First-principles data

rev-vdW-DF2 gives a two-dimensional crystal of PbBr2 in No. 166 (2-layer slab) a cleavage energy of 0.2 J/m^2.
the Bethe-Salpeter equation (on r2SCAN's bands) predicts that CsCuC2 in P42/mmc has a S1 exciton binding energy (BSE) of 0.568 eV and an offset above S1 of the lowest singlet exciton that is not optically dark of 60 meV.
optB86b-vdW, at 0 K, by one route predicts that WSBr4 in No. 79 has a spontaneous polarization Ps of 50.7 μC/cm².
r²SCAN predicts that U2CrN2 in No. 139 has a net spin moment of 0.3 μB per atom.
GGA-PBE gives Mg2Si in Fm-3m a bulk modulus B of 55 GPa. When Mg2Si (Fm-3m) is measured, the bulk modulus is 55 GPa.
GGA-PBE gives Ni6Re3Ta7B2 in No. 38 a V/N of 14 Å³/atom.
HSE gives AcPrN2 in No. 33 (remark: 4f levels left out) a theoretical Eg^dir of 1.81 eV.
HSE gives BaLa2ZnO5 in I4/mcm a theoretical E_gap of 4.7 eV. As measured, BaLa2ZnO5 (I4/mcm) has an optical gap of 4.7 eV (roughly, from a Tauc plot for an indirect gap, at an unstated temperature, by diffuse reflectance, on a powder).
PET-OMAD-S (machine-learned potential) gives W2Ta in No. 139 a V/N of 16 Å³/atom.
HSE gives AuKO2 in No. 47 a theoretical Eg^dir of 3.41 eV.
r²SCAN gives TiCr2H6 in I4/mmm a maximum atomic magnetic moment μ_max of 2.53 μB, a saturation magnetisation μ_0M_s of 1.12 T, an abs((N_↑ − N_↓)/(N_↑ + N_↓)) at EF of 10 % and an energy gain of the FM state over the most stable alternative spin configuration of 60 meV per magnetic atom.
PW91 predicts that zinc-blende BN (at 8 GPa) has a V/N of 6 Å³/atom. In the lab, BN (F-43m) at ambient pressure shows a volume of 5.91 Å³/atom (diffraction).